Calculated properties

| formula | space group | functional | result | expt. |
|---|---|---|---|---|
| zirconium tin selenide (ZrSnSe4) | Pmn2_1, orthorhombic | r²SCAN+rVV10 | convex hull distance ΔE_hull 65 meV per atom; E_coh per atom 4.32 eV per atom; density of states at the Fermi level 0.16 per eV per atom; bare electronic specific heat coefficient γ 2.22 mJ/(mol K²); density 5.52 g/cm^3; formation enthalpy with spin-orbit coupling -0.940 eV per atom | - |
| YAl2 intermetallic | P6_3/mmc, hexagonal | r2SCAN meta-GGA | convex hull distance ΔE_hull 8 meV per atom; E_coh per atom 4.34 eV per atom; density of states at the Fermi level 0.49 per eV per atom; bare electronic specific heat coefficient γ 3.45 mJ/(mol K²); density 3.92 g/cm^3 | YAl2 (Fd-3m): Sommerfeld coefficient = 5.46 mJ/(mol K²) (from the low-temperature heat capacity, on a polycrystal), density = 3.933 g/cm³ (X-ray density) |
| barium europium telluride (Ba2EuTe3) | P-3m1, trigonal | r²SCAN+rVV10 | convex hull distance ΔE_hull 15 meV per atom; E_coh per atom 4.45 eV per atom; density of states at the Fermi level 0.13 per eV per atom; bare electronic specific heat coefficient γ 1.86 mJ/(mol K²); density 5.57 g/cm^3; formation enthalpy with spin-orbit coupling -2.045 eV per atom | - |
| scandium rhodium gallium germanide (Sc3RhGa3Ge2) | P-62m, hexagonal | r2SCAN meta-GGA | convex hull distance ΔE_hull 0.0 meV per atom; E_coh per atom 4.60 eV per atom; density of states at the Fermi level 0.26 per eV per atom; bare electronic specific heat coefficient γ 5.49 mJ/(mol K²); density 6.35 g/cm^3 | - |
| Ta4Ru5Sn intermetallic | P4/mmm, tetragonal | r2SCAN meta-GGA | convex hull distance ΔE_hull 105 meV per atom; E_coh per atom 6.96 eV per atom; density of states at the Fermi level 0.80 per eV per atom; bare electronic specific heat coefficient γ 18.7 mJ/(mol K²); density 14.07 g/cm^3; formation enthalpy with spin-orbit coupling -0.312 eV per atom | - |
| magnesium hafnium niobium nitride (Mg3Hf2NbN6) | C2/m, monoclinic | r2SCAN meta-GGA | convex hull distance ΔE_hull 56 meV per atom; E_coh per atom 5.92 eV per atom; density of states at the Fermi level 0.16 per eV per atom; bare electronic specific heat coefficient γ 4.6 mJ/(mol K²); density 7.68 g/cm^3; formation enthalpy with spin-orbit coupling -1.500 eV per atom | - |
| Fe4RhPt intermetallic | Cmmm, orthorhombic | r2SCAN meta-GGA | convex hull distance ΔE_hull 15 meV per atom; E_coh per atom 5.17 eV per atom; density of states at the Fermi level 0.72 per eV per atom; bare electronic specific heat coefficient γ 10.14 mJ/(mol K²); density 11.07 g/cm^3; formation enthalpy with spin-orbit coupling -0.206 eV per atom | - |
| yttrium zirconium gallium nitride (Y2Zr4Ga3N3) | C2/c, monoclinic | r2SCAN meta-GGA | convex hull distance ΔE_hull 54 meV per atom; E_coh per atom 5.79 eV per atom; density of states at the Fermi level 0.36 per eV per atom; bare electronic specific heat coefficient γ 10.1 mJ/(mol K²); density 6.47 g/cm^3 | - |
| Rh3GeB | P4/mbm, tetragonal | r2SCAN meta-GGA | convex hull distance ΔE_hull 55 meV per atom; E_coh per atom 5.68 eV per atom; density of states at the Fermi level 0.18 per eV per atom; bare electronic specific heat coefficient γ 2.15 mJ/(mol K²); density 9.99 g/cm^3 | - |
| PdPtZn4 intermetallic | C2/m, monoclinic | r2SCAN meta-GGA | convex hull distance ΔE_hull 46 meV per atom; E_coh per atom 3.06 eV per atom; density of states at the Fermi level 0.27 per eV per atom; bare electronic specific heat coefficient γ 3.84 mJ/(mol K²); density 11.11 g/cm^3; formation enthalpy with spin-orbit coupling -0.435 eV per atom | - |
| TcO2F | Imma, orthorhombic | r2SCAN meta-GGA | convex hull distance ΔE_hull 0.0 meV per atom; E_coh per atom 5.03 eV per atom; density of states at the Fermi level 0.44 per eV per atom; bare electronic specific heat coefficient γ 4.12 mJ/(mol K²); density 4.49 g/cm^3 | - |
| AgZn3 intermetallic | Pmmn, orthorhombic | r2SCAN meta-GGA | convex hull distance ΔE_hull 1 meV per atom; E_coh per atom 1.86 eV per atom; density of states at the Fermi level 0.21 per eV per atom; bare electronic specific heat coefficient γ 2.00 mJ/(mol K²); density 8.54 g/cm^3 | - |
| BaPt2Al3 | C2/m | r2SCAN meta-GGA | convex hull distance ΔE_hull 60 meV per atom; E_coh per atom 4.94 eV per atom; density of states at the Fermi level 0.38 per eV per atom; bare electronic specific heat coefficient γ 5.34 mJ/(mol K²); density 7.93 g/cm^3; formation enthalpy with spin-orbit coupling -0.893 eV per atom | - |
| ruthenium gallium germanide (Ru4Ga3Ge) | Pmmm, orthorhombic | r2SCAN meta-GGA | convex hull distance ΔE_hull 2 meV per atom; E_coh per atom 5.01 eV per atom; density of states at the Fermi level 0.77 per eV per atom; bare electronic specific heat coefficient γ 14.64 mJ/(mol K²); density 10.55 g/cm^3 | - |
| Sr5Al2Sn5 | C2/m | r2SCAN meta-GGA | convex hull distance ΔE_hull 92 meV per atom; E_coh per atom 3.28 eV per atom; density of states at the Fermi level 0.41 per eV per atom; bare electronic specific heat coefficient γ 11.6 mJ/(mol K²); density 4.65 g/cm^3; formation enthalpy with spin-orbit coupling -0.572 eV per atom | - |
| Hf5TaFe4 intermetallic | P4/mmm, tetragonal | r2SCAN meta-GGA | convex hull distance ΔE_hull 84 meV per atom; E_coh per atom 5.91 eV per atom; density of states at the Fermi level 0.51 per eV per atom; bare electronic specific heat coefficient γ 12.1 mJ/(mol K²); density 13.14 g/cm^3; formation enthalpy with spin-orbit coupling -0.083 eV per atom | - |